Calculated properties

formula & symmetry & case & measured & theory & remark & result \\
\hline
Ba$_{2}$LiCuAs$_{2}$ & C2/m, No. 12 & 1/1 superlattice & - & r²SCAN & - & mean atomic volume 30.4 Å³ per atom \\
MnFeCo$_{6}$Ga$_{4}$ & I4/mmm, No. 139 & - & - & PBEsol+DMFT & - & long-time d-shell moment in the paramagnet (maximum over sites) 3.342 μB; largest instantaneous d-shell magnetic moment 3.546 μB \\
InSbO$_{4}$ (indium antimonate) & Cmmm, No. 65 & - & - & r²SCAN & - & Sb 5p orbital occupancy per atom 1.1; Sb 5p-band center vs. VBM (occupied states) -4.63 eV; O 2p orbital occupancy per atom 5.0; O 2p-band center vs. VBM (occupied states) -2.42 eV \\
SrVSi$_{2}$O$_{6}$ & C2/c, No. 15 & - & - & r²SCAN+U & - & conduction-band effective mass 0.45 m_e \\
Y3ScFe8 & R3m & - & - & r²SCAN & - & Y 4d PDOS at E$_{F}$ (states/eV/Y atom) 0.72; Sc 3d PDOS at E$_{F}$ (states/eV/Sc atom) 0.94; Fe 3d PDOS at E$_{F}$ (states/eV/Fe atom) 0.86 \\
Rh$_{3}$Co & Pm$\bar{3}$m, No. 221 & [110] axis strained uniaxially by +0.75% & - & GGA-PBEsol & - & mean atomic volume 12.9 Å³ per atom \\
Pt$_{6}$Zn$_{8}$Ga & R$\bar{3}$, No. 148 & - & - & r²SCAN & - & colour parameter L* 80; redness (a*) 5; CIELAB b* -2; chroma in the CIE L*a*b* colour space 5 \\
KTiF$_{4}$ & Pnma, No. 62 & - & - & r²SCAN+U & - & rigidity modulus 21 GPa; Young modulus 52 GPa \\
calcium ferrite-type strontium scandate & - & - & - & r²SCAN & - & formation energy per atom -3.66 eV/atom \\
In$_{2}$Ga$_{3}$As$_{3}$S$_{3}$ & Pmm2, No. 25 & temperature: 300 K & - & r²SCAN+rVV10 & - & lattice component of thermal conductivity (κ$_{l}$) 4.9 W m-1 K-1; k$_{L}$ (no isotope scattering) 4.9 W m-1 K-1; phonon thermal conductivity for a grain size of 100 nm 3.1 W m-1 K-1; thermal diffusivity of the lattice 3.1 mm²/s; isochoric volumetric heat capacity 1.56 MJ/(m³ K); heat-capacity-weighted anharmonic linewidth-to-frequency ratio in percent 1.9 \\
TeOF$_{2}$ & Pnna, No. 52 & - & - & HSE & - & calculated E$_{gap}$ 4.43 eV \\
ScMgZn2 & Cmcm & - & - & r²SCAN & - & unsigned quadrupole coupling constant (QCC) of Mg 5.16 MHz; highest nuclear quadrupole resonance frequency of magnesium 1.53 MHz; EFG tensor eigenvalue V$_{zz}$ for Zn -3.47 ×10²¹ V/m²; η of the EFG at Zn 0.56; unsigned quadrupole coupling constant (QCC) of Zn 10.2 MHz; highest nuclear quadrupole resonance frequency of zinc 2.91 MHz \\
SrCuSb & P$\bar{6}$m2, No. 187 & - & - & r²SCAN+rVV10 & - & Sr 4d PDOS at E$_{F}$ (states/eV/Sr atom) 0.29; Cu 3d PDOS at E$_{F}$ (states/eV/Cu atom) 0.044; Sb 5s PDOS at E$_{F}$ (states/eV/Sb atom) 0.003; Sb 5p PDOS at E$_{F}$ (states/eV/Sb atom) 0.13 \\
La$_{3}$Cu$_{2}$S$_{6}$ & I4/mmm, No. 139 & - & - & r²SCAN & - & bare intraband plasma frequency ħω_p 2.75 eV; minimum principal-axis bare plasma energy ħω_p,min 0.13 eV; lowest volume plasmon energy E$_{p}$ 1.14 eV; interband transition threshold 1.89 eV; transparency bandwidth above the plasmon resonance 0.76 eV; opaque-surface solar absorptance α$_{sol}$ 71 % \\
Ca$_{2}$AgTeO$_{6}$ & P1, No. 1 & - & - & r²SCAN & - & elastic stiffness C44 33.5 GPa; elastic stiffness C55 45.1 GPa; elastic stiffness C66 55.1 GPa; elastic stiffness C14 -14.1 GPa; elastic stiffness C15 16.9 GPa; elastic stiffness C16 2.6 GPa \\
La2Ti2O7 & P21 & on the r2SCAN structure & band gap 4.05 eV (layered perovskite, powder, UV-Vis diffuse reflectance) & HSE & - & calculated E$_{gap}$ 4.48 eV \\
La$_{2}$Au & Cmc2$_{1}$, No. 36 & - & - & r²SCAN & - & net spin moment 0.00 Bohr magnetons per atom \\
Sc$_{6}$Pd$_{2}$S & P2$_{1}$/c, No. 14 & - & - & r²SCAN & - & Sc 3d PDOS at E$_{F}$ (states/eV/Sc atom) 1.09; Pd 4d PDOS at E$_{F}$ (states/eV/Pd atom) 0.14; S 3p PDOS at E$_{F}$ (states/eV/S atom) 0.040 \\
CdGa4As4Se & R3m & - & - & r²SCAN with spin–orbit coupling & The undoped crystal's own electrons and holes change the coefficient by 10 μV/K or more up to 10¹⁸ per cm³ at 900 K, and the second set's often at heavier doping and lower temperature too. Those values hang on the gap, and on giving electrons and holes the same relaxation time. r2SCAN usually makes a gap too narrow. HSE06 gives these bands a gap of 1.04 eV & intrinsic Seebeck coefficient at 600 K -449 μV/K; intrinsic Seebeck coefficient at 900 K -310 μV/K \\
Sr4Bi2O & I4/mmm & - & - & HSE & - & calculated E$_{gap}$ 1.42 eV \\
Y2Ge3N4 & Pma2 & - & - & r²SCAN & - & net spin moment 0.00 Bohr magnetons per atom \\
Tl2BeSnSe4 & I-4 & - & - & r²SCAN+rVV10 & - & EFG tensor eigenvalue V$_{zz}$ for Be 0.31 ×10²¹ V/m²; η of the EFG at Be 0.00; unsigned quadrupole coupling constant (QCC) of Be 0.396 MHz; highest nuclear quadrupole resonance frequency of beryllium 0.198 MHz; EFG tensor eigenvalue V$_{zz}$ for Sn 6.50 ×10²¹ V/m²; η of the EFG at Sn 0.00 \\
Ca$_{2}$IrB$_{10}$ & Pbam, No. 55 & - & - & r²SCAN & - & ⟨q$_{Bader}$⟩(Ca) 1.52 e; ⟨q$_{Bader}$⟩(Ir) -0.56 e; ⟨q$_{Bader}$⟩(B) -0.25 e \\
Ag3SbSe4 & I-42m & - & - & r²SCAN+rVV10 & - & mean atomic volume 27.1 Å³ per atom \\
KAmGeS$_{4}$ & P2$_{1}$, No. 4 & - & - & r²SCAN+rVV10 & - & electron DOS effective mass 6.5 m_e; conduction-band effective DOS at 300 K 4.1e+20 cm^-3; separation between the lowest conduction band and the next one of the same spin 0.00 eV; absolute energy difference between the majority- and minority-spin conduction band edges 2.12 eV; hole mass 4.9 m_e; hole density-of-states effective mass 6.1 m_e \\
C20H11Br2NO2 & P-1 & - & - & r²SCAN+rVV10 & - & E$_{hull}$ 290 meV per atom; cohesive energy per atom 5.40 eV/atom; ρ$_{calc}$ 1.91 g cm⁻³ \\
Ba2ZrTaS6 & P21/c & electrons & - & r²SCAN with spin–orbit coupling & The undoped crystal's own electrons and holes change the coefficient by 10 μV/K or more up to 10²¹ per cm³ at 300 K, up to 10²¹ at 600 K and up to 10²¹ at 900 K, and the second set's often at heavier doping and lower temperature too. Those values hang on the overlap, and on giving electrons and holes the same relaxation time. r2SCAN can close a real gap. HSE06 gives these bands no gap & peak relaxation-time-normalized power factor at 300 K 2.1 ×10¹⁰ W/(m K² s); peak relaxation-time-normalized power factor at 600 K 8.0 ×10¹⁰ W/(m K² s); peak relaxation-time-normalized power factor at 900 K 16 ×10¹⁰ W/(m K² s) \\
Au$_{6}$Al$_{2}$Sn & C2/m, No. 12 & - & - & r²SCAN & - & D(E$_{F}$) with spin-orbit interaction 0.30 per eV per atom \\
CsPHS$_{3}$ & Cm, No. 8 & - & - & r²SCAN+rVV10 & - & formation energy per atom -0.73 eV/atom \\
Cs$_{2}$LiGaF$_{6}$ & P$\bar{3}$m1, No. 164 & - & - & r²SCAN & - & rigidity modulus 13.0 GPa; Young modulus 33.9 GPa; Poisson's ratio 0.31; ρ$_{calc}$ 4.47 g cm⁻³; hydrostatic bulk modulus 28.7 GPa; universal anisotropy index A^U 1.9 \\
ordered In$_{0.75}$Ga$_{0.25}$Se & Cmcm, No. 63 & - & - & GGA-PBEsol & - & lowest zone-centre optic mode frequency (negative when imaginary) -48.09 1/cm \\
CH$_{3}$Cl$_{3}$Sn & Pnma, No. 62 & at 2 GPa & CH3Cl3Sn (Pnma) at ambient pressure: volume 20.38 Å³/atom (293 K, diffraction) & MACE-MPA-0+D3(BJ) (machine-learned potential) & - & mean atomic volume 17.4 Å³ per atom \\